Calculated properties

Within r2SCAN meta-GGA, orthorhombic Ba6Zn2Ga [Immm, No. 71] is found to have a DOS at E_F of 0.83 per eV per atom.
Holes in BaZn2O3 [Immm] was studied in HSE06 + spin-orbit coupling, where its S (300 K, doping 1e+18 cm⁻³) equals 616 μV K⁻¹, its S (300 K, doping 1e+19 cm⁻³) equals 418 μV K⁻¹, its S (300 K, doping 1e+20 cm⁻³) equals 226 μV K⁻¹ and its S (300 K, doping 1e+21 cm⁻³) equals 64 μV K⁻¹.
Within r2SCAN meta-GGA, tetragonal AlS [I4/mmm, No. 139] is found to have a volume per atom of 17.3 Å³/atom.
tetragonal Pb4Ga4GeS12 [P-421c, No. 114] was studied in revTPSS, where its volume per atom equals 23.7 Å³/atom. As measured, Pb4Ga4GeS12 (P-421c) has a volume of 23.43 Å³/atom (293 K, diffraction).
Within r2SCAN meta-GGA, the 119Sn Mössbauer spectrum of monoclinic Ba2Ir2Sn2N [C2/m, No. 12] is found to have an isomer shift (IS) at the Sn site relative to CaSnO3 or SnO2 of 1.87 mm/s, an electric quadrupole splitting at the tin nucleus of 1.23 mm/s, an EFG tensor eigenvalue V_zz for Sn of -13.4 ×10²¹ V/m² and an EFG asymmetry parameter η at the Sn site of 0.83.
BaCu(CO3)F2 [P63/m] was studied in r2SCAN+U, where its magnetization equals 0.12 T.
Within r2SCAN+rVV10, rhombohedral PtTe3 [R-3m, No. 166] is found to have a formation energy from the elements of -0.19 eV/atom.
Within r2SCAN meta-GGA, tetragonal Bi2CmO4Br [P4/mmm, No. 123] is found to have an energy above the ground-state hull of 0.0 meV per atom, an atomization energy per atom of 4.69 eV/atom, a mass per unit volume of 9.30 g/cm3, a total moment μ_tot of 0.00 μB per formula unit and a formation energy with SOC of -1.940 eV/atom.
BaTi2Nb2O6 [I4/mmm] was studied in r2SCAN meta-GGA, where its formation energy from the elements equals -2.88 eV/atom.
Within r2SCAN meta-GGA, orthorhombic MgWO4 [Pbcn, No. 60] is found to have a K_0 of 124 GPa. In experiments on MgWO4 (wolframite, P2/c), the bulk modulus is 160 GPa (powder, high-pressure x-ray diffraction).
Within r2SCAN+rVV10, Fr2ZrS3 [Cmcm] is found to have an energy above the ground-state hull of 0.0 meV per atom, a mass per unit volume of 5.09 g/cm3 and a formation energy with SOC of -1.741 eV/atom.
Within vdW-DF-cx, tetragonal ZnTl2CdF6 [P4/mmm, No. 123] (at 3 GPa) is found to have a volume per atom of 15.1 Å³/atom.
LaIrAl4 [Cmcm] was studied in r2SCAN meta-GGA, where its bulk resistivity times mean free path along the axis where the product is largest equals 47.8 ×10⁻¹⁶ Ω m².
the P6/mmm NbAu2 (10-10)/Fm-3m CaO (100) interface, lattice match 2 was studied in r2SCAN+rVV10, where its shortest interatomic distance across the interface equals 2.14 angstrom and its interface dipole Δ equals 2.99 eV.
HgSb2 [Cmcm] was studied in r2SCAN+rVV10, where its width of the energy range where the principal components of Re ε differ in sign equals 0.00 eV and its interband ε_2 averaged over 800–2500 nm equals 32.
Within r2SCAN+rVV10 with HSE06 band edges, a native Se interstitial in monoclinic SiSe2 [P21/c, No. 14] (in the growth that favours it most) is found to have a midgap formation energy of 0.79 eV.
rhombohedral Bi6MnSe10 [R-3m, No. 166] was studied in r2SCAN+rVV10, where its net magnetic moment μ equals 0.29 μ_B/atom.
a (100)-oriented tetragonal Th4Ge3Bi surface [I4/mmm, No. 139] was studied in r2SCAN meta-GGA (remark: on (100), N next to Th, H to Ge and Th), where its ΔE‡_diss(NH3*, r²SCAN) equals 1.00 eV, its r2SCAN TS energy for NH3 dissociation relative to the gas-phase molecule and clean surface equals -0.08 eV and its E_FS(NH3 dissociation, adjacent fragments, r²SCAN) equals -0.74 eV.
monoclinic SrEu(OH)2Br2 [Cm, No. 8] was studied in r2SCAN shifted to the HSE06 gap, where its index of refraction at 589 nm almost perpendicular to the ab-plane equals 1.78, its refractive index for 589 nm light polarised at an angle of 7° to the a-axis equals 1.80 and its refractive index at 589 nm for light polarized along b equals 1.83.
monoclinic Zr2Nb4Au3C3 [C2/c, No. 15] was studied in r2SCAN meta-GGA, where its C 2p orbital occupancy per atom equals 3.2 and its C 2p-band center vs. E_F (occupied states) equals -4.13 eV.
the Im-3m Fe (110)/Pna21 ZnSiN2 (010) interface was studied in r2SCAN+rVV10, where its shortest interatomic distance across the interface equals 2.04 angstrom and its interface dipole Δ equals 0.526 eV.
Within r2SCAN+U, CuNiFe4O8 [C2/m] is found to have a formation energy from the elements of -1.51 eV/atom.
Within HSE06 hybrid DFT, a defect pair of substitutional C on the O site and substitutional N on the O site in monoclinic HfO2 (remark: C_O–N_O(+7) may not be converged; a level of C_O–N_O may be missing) is found to have a defect magnetic moment μ in the q = +7 state of 0 μ_B.
Within r2SCAN meta-GGA, tetragonal TiPdZn [P4/nmm, No. 129] is found to have a Ti 3d orbital occupancy per atom of 2.9, a Ti 3d-band center vs. E_F (occupied states) of -1.42 eV, a Pd 4d orbital occupancy per atom of 9.4, a Pd 4d-band center vs. E_F (occupied states) of -3.73 eV, a Zn 3d orbital occupancy per atom of 10 and a Zn 3d-band center vs. E_F (occupied states) of -7.73 eV.